Within rev-vdW-DF2, TiS5 (space group Cmcm) is found to have a barrier to sliding of 3.56 meV/Å² and a barrier to sliding, at the harder gap if there are two of 3.56 meV/Å².
When BaI2 (Pnma) is measured, the cohesive energy is 237 kcal/mol, the density is 5.1 g/cm³ (298 K) and the formation enthalpy is -602 kJ/mol (298 K). orthorhombic BaI₂ (space group Pnma, orthorhombic) was studied in r2SCAN+rVV10, where its energy above hull equals 0.0 meV/atom, its cohesive energy equals 3.81 eV/atom, its density equals 5.19 g/cm³ and its formation energy with spin-orbit coupling equals -2.079 eV/atom.
In₄B₂Sb₃As₃ (space group P4̄m2, tetragonal) was studied in PET-MAD-S 1.6 (machine-learned potential), where its formation energy equals 0.1 eV per atom.
Experiment gives NaNbO2 (P63/mmc) a volume of 11.01 Å³/atom (diffraction). NaNbO₂ (space group P6̄m2, hexagonal) was studied in GGA-PBEsol, where its volume equals 11 Å³ per atom.
Within rVV10, hexagonal Sb₂Te (space group P3̄m1, trigonal) (biaxially strained by +3% in the (0001) plane, cell otherwise fixed) is found to have a lowest optical phonon at the zone centre (negative if imaginary) of 20.29 cm⁻¹.
CaLa₂CBi (space group P4/mmm, tetragonal) was studied in r2SCAN+rVV10, where its interband ε2 (0.5 eV) equals 18, its interband ε2 (0.75 eV) equals 10, its interband ε2 (1 eV) equals 11, its interband ε2 (1.25 eV) equals 12, its interband ε2 (1.5 eV) equals 8.6 and its interband ε2 (2 eV) equals 7.2.
Within r²SCAN, Na₂UO₄ (space group Pbam, orthorhombic) (remark: without LO-TO splitting) is found to have a highest zone-center phonon frequency of 760 cm⁻¹.
Rb₂KU₂O₇ (space group Cmcm, orthorhombic) was studied in r2SCAN+U, where its mean Bader basin volume (Rb) equals 26.1 Å³, its mean Bader basin volume (K) equals 18.2 Å³, its mean Bader basin volume (U) equals 14.8 Å³ and its mean Bader basin volume (O) equals 15.9 Å³.
Within r²SCAN, Sm₅Pt₂Te₂ (space group Cmcm, orthorhombic) is found to have a bulk modulus of 61 GPa.
Within r²SCAN, Y2Sc5Ir3 (space group Cmc21) is found to have a states at Fermi level with spin-orbit coupling of 1.02 per eV per atom and a cohesive energy with spin-orbit coupling of 5.49 eV/atom.
Vanadium-site Ta in VW₂Si₆ (space group I4/mmm, tetragonal) (on 1 of 4 sublattice sites) was studied in SCAN+rVV10, where its density of states within about 0.4 eV of the Fermi level equals 0.230 states/eV per atom.
Y₄BiAs₃ (space group P6₃/mmc, hexagonal) was studied in r2SCAN+rVV10, where its shear modulus equals 49.5 GPa, its Young's modulus equals 122 GPa, its Poisson ratio equals 0.24, its density equals 6.29 g/cm³, its hydrostatic bulk modulus equals 77.2 GPa and its universal anisotropy index equals 0.31.
Within HSE12s, Cs₄H₄TeSSe₂ (space group Cm, monoclinic) is found to have a theoretical smallest direct gap of 3.569 eV.
Ag2AlAsS4 (space group P1) was studied in r²SCAN, where its quadrupole coupling size (As) equals 103 MHz and its highest NQR line (As) equals 51.8 MHz.
YRhF6 (space group R-3) was studied in r²SCAN, where its hole mass (in the ab plane) equals 26 m_e and its hole mass (along c) equals 11 m_e.
Within r²SCAN, TiMoAl₆ (space group P4/mmm, tetragonal) is found to have a nearest neighbours (Al–Al) of 2.68 Å, a nearest neighbours (Mo–Al) of 2.68 Å and a nearest neighbours (Ti–Al) of 2.68 Å.
Eu₈In₃ (space group P1̄, triclinic) was studied in r²SCAN, where its theoretical band gap equals 0.0 eV.
Within r²SCAN, CaZn₂Al₅ (space group Immm, orthorhombic) is found to have a states at the Fermi level per eV per atom of its element (Ca 3d) of 0.20, a states at the Fermi level per eV per atom of its element (Zn 3d) of 0.012 and a states at the Fermi level per eV per atom of its element (Al 3p) of 0.16.
a film of BaMg₂As₂(0001) on SrIn₂P₂(0001) was studied in r2SCAN+rVV10, where its work of separation equals 1.07 J/m², its shortest distance across equals 2.68 Å and its interface dipole equals -0.924 eV.
Within N12, Sn-site Sb in La₃Pd₂NiSn₃ (space group P31m, trigonal) (on 1 of 9 sublattice sites) (remark: doubtful: it includes the strain energy of another functional's geometry) is found to have a substitution energy of 0.0 eV.
CoTaTe4 (space group Pmn21) was studied in r2SCAN+rVV10, where its shear modulus equals 21.5 GPa, its Young's modulus equals 54.1 GPa, its Poisson ratio equals 0.26, its density equals 8.14 g/cm³, its hydrostatic bulk modulus equals 31.9 GPa and its universal anisotropy index equals 2.7.
Within HSE06+SOC, La₃WN₅ (space group I4/mcm, tetragonal) is found to have a undoped Seebeck coefficient (a, 900 K) of 371 μV/K and a undoped Seebeck coefficient (c, 900 K) of -327 μV/K.
Sr₃ZnSn₃ (space group C2/m, monoclinic) was studied in r²SCAN, where its formation energy equals -0.7 eV per atom.
Within HSE06+SOC, n-type carriers in Cu₂ZnSiTe₂Se₂ (space group Fmm2, orthorhombic) is found to have a highest power factor over relaxation time (with a coefficient of at least 100 microvolt per K, 300 K) of 2.5 ×10¹⁰ W/(m K² s), a highest power factor over relaxation time (with a coefficient of at least 100 microvolt per K, 600 K) of 9.3 ×10¹⁰ W/(m K² s) and a highest power factor over relaxation time (with a coefficient of at least 100 microvolt per K, 900 K) of 20 ×10¹⁰ W/(m K² s).